First-principles data

SrLa₂Ga₆(101̄2) surface (#191); r2SCAN meta-GGA; surface energy per unit area 1.14 J/m²
HfZr2TiS8 (P-3m1), P substituting for S (site 1 of 4), 1 in 24; r²SCAN+D3(BJ) (remark: doubtful); net spin magnetic moment per cell 0.125 μ_B; largest atomic spin magnetic moment 0.041 μ_B
amorphous C59H41 at 1.718 g/cm³; r²SCAN+rVV10 (remark: a learned potential made the glass); phonon heat capacity C_v(500 K) in the harmonic approximation 1.70 kJ/(kg K); phonon heat capacity C_v(600 K) in the harmonic approximation 1.94 kJ/(kg K)
kesterite-type Cu₂MgSnSe₄, holes; HSE06 + spin-orbit coupling; maximum S²σ/τ at 300 K 13 ×10¹⁰ W/(m K² s); maximum S²σ/τ at 600 K 40 ×10¹⁰ W/(m K² s); maximum S²σ/τ at 900 K 67 ×10¹⁰ W/(m K² s)
P-4m2 InGaAs2(001) [zincblende (100)] on I-42d MgGeP2(001); HSE06 hybrid DFT (remark: not checked against measurements); valence band lineup (film measured from the substrate) 0.72 eV; conduction band lineup (film measured from the substrate) -0.78 eV
hydrogenated amorphous silicon, with 10% H, H vacancy, mean over sites; r2SCAN meta-GGA (remark: the same calculation in HSE06 failed its lab check in oxides; a learned potential made the glass); (+/0) defect level above the top of the valence band 0.27 eV; (0/-) defect level above the top of the valence band 0.54 eV; (+/-) defect level above the top of the valence band 0.40 eV
α-Al2O3 (R-3c), C on Al's site next to Ca on Al's site; HSE06 hybrid DFT (remark: C_Al–Ca_Al(-4) has rearranged away from the named sites; the host may rearrange around C_Al–Ca_Al(-4); C_Al–Ca_Al(-4) may not be converged); net magnetic moment of the defect with charge -4 0 μ_B
Rb₂CdGeI₆ (#148); r²SCAN+rVV10; I quadrupolar coupling constant C_Q (absolute value) 704 MHz; position of the highest-frequency peak in the iodine NQR spectrum 211 MHz
a-Ge₂₆As₅Sb₁₃Se₅₆; r²SCAN+rVV10 (remark: a learned potential made the glass); phonon heat capacity C_v(100 K) in the harmonic approximation 0.213 kJ/(kg K); phonon heat capacity C_v(150 K) in the harmonic approximation 0.253 kJ/(kg K); phonon heat capacity C_v(200 K) in the harmonic approximation 0.272 kJ/(kg K); phonon heat capacity C_v(250 K) in the harmonic approximation 0.281 kJ/(kg K); phonon heat capacity C_v(300 K) in the harmonic approximation 0.287 kJ/(kg K); phonon heat capacity C_v(400 K) in the harmonic approximation 0.293 kJ/(kg K)
Li₂CrBr₄ (#12); HSE06 hybrid DFT; hole eff. mass (directional harmonic avg.) 2.421 m_0; largest atomic spin magnetic moment 3.739 μ_B
SrGa₂B₂O₇ (#155), Al substituting for B, 1-in-8 replacement; HSE06 hybrid DFT; calculated max. energy gap near E_F 5.495 eV; calculated highest occupied to lowest unoccupied eigenvalue gap 5.495 eV
Pt₂Co₃Si₄ (#156); WC; electronic density of states near the Fermi level (within about 0.2 eV) 0.586 states/eV per atom
AsSeS(201̄) surface (#12); r²SCAN+rVV10 (remark: perhaps lowered by a distortion); surface energy per unit area 0.23 J/m²
TlOsF₆ (#166); r2SCAN meta-GGA; magnetization M 0.00 μB/atom
zircon GdVO₄; r2SCAN meta-GGA; u_rms,∥c(Gd, 298 K) 0.065 Å; rms displacement of Gd perpendicular to c at 298 K 0.073 Å; u_rms,∥c(V, 298 K) 0.060 Å; rms displacement of V perpendicular to c at 298 K 0.072 Å; u_rms,∥c(O, 298 K) 0.087 Å; rms displacement of O perpendicular to c at 298 K 0.103 Å
K₂NpBr₄Cl₂ (#12); r²SCAN+U; magnetization M 0.33 μB/atom
amorphous Y2O3, C on Y's site; HSE06 hybrid DFT (remark: this method missed its lab check; a learned potential made the glass; only 2 of 5 sites gave a value); 1σ site-to-site variation in the vertical trap level above E_V, charge state change 0 to -1 0.07 eV
Tb11In6Ge4 (I4/mmm); r2SCAN meta-GGA; 5d-projected local density of states at the Fermi level per eV per terbium atom 0.47; 5s-projected local density of states at the Fermi level per eV per indium atom 0.019; 5p-projected local density of states at the Fermi level per eV per indium atom 0.39; 4s-projected local density of states at the Fermi level per eV per germanium atom 0.005; 4p-projected local density of states at the Fermi level per eV per germanium atom 0.13
CeCoGeH (#129); SCAN (remark: doubtful: the average over energy may be far from the value at the Fermi level itself, and can even change the other way); electronic density of states near the Fermi level (within about 0.2 eV) 1.498 states/eV per atom
ErCuS2 (Pnma); r2SCAN meta-GGA; B_0 81 GPa
ScCuGe (Pnma); r2SCAN meta-GGA; C_abs/V of a small sphere in water (400–700 nm) 14 μm²/μm³; C_abs/V of a small sphere in water (700–1350 nm) 3.8 μm²/μm³
β-NiAl; AM05+SOC; electronic density of states near the Fermi level (within about 0.2 eV) 0.415 states/eV per atom; average band velocity magnitude at E_F 7.309 10⁵ m/s; G_H 81.53 GPa; modulus of elasticity (Hill average) 211.3 GPa; elastic tensor component C11 225.3 GPa; elastic tensor component C12 146.1 GPa [experiment: shear modulus = 71.5 GPa (B2, 298 K), Young's modulus = 206 GPa (B2), C11 = 211.5 GPa (B2), C12 = 137 GPa]
CuMnBr6 (C2/m), Ag substituting for Cu, 1 in 4; rVV10; largest atomic spin magnetic moment 2.922 μ_B
Y₃Ga (#221); r2SCAN meta-GGA; formation enthalpy -0.26 eV atom⁻¹